Simulation summary

[r2SCAN + SOC] Zr2FeCo [P4/mmm, #123]: spin magnetisation = 0.24 T
[r2SCAN + SOC] Ba2VS4 [I4/mmm, #139]: spin magnetisation = 0.07 T
[r2SCAN + SOC] HgCr2S4 [Fd-3m, #227]: spin magnetisation = 0.51 T; vs experiment: saturation moment per atom 0.8571 μB (2 K, SQUID magnetometry)
[r2SCAN + SOC] MgTi5Mn4 [P4/mmm, #123]: spin magnetisation = 0.15 T
[r2SCAN + SOC] ZrTaMn4 [R3m, #160]: spin magnetisation = 0.58 T
[r2SCAN + SOC] MgNiRh4In2 [P4/mmm, #123]: spin magnetisation = 0.23 T
[r2SCAN + SOC] MnPd7Te2 [I4/mmm, #139]: spin magnetisation = 0.31 T
[r2SCAN + SOC] V6MoFe5 [Immm, #71]: spin magnetisation = 0.26 T
[r2SCAN + SOC] VS2 [C2/m, #12]: spin magnetisation = 0.21 T
[r2SCAN + SOC] Co6NiPd [C2/m, #12]: spin magnetisation = 1.58 T
[r2SCAN + SOC] FeCo3 [Pm-3m]: spin magnetisation = 2.16 T
[r2SCAN + SOC] Fe4CoGa [P4/mmm, #123]: spin magnetisation = 2.00 T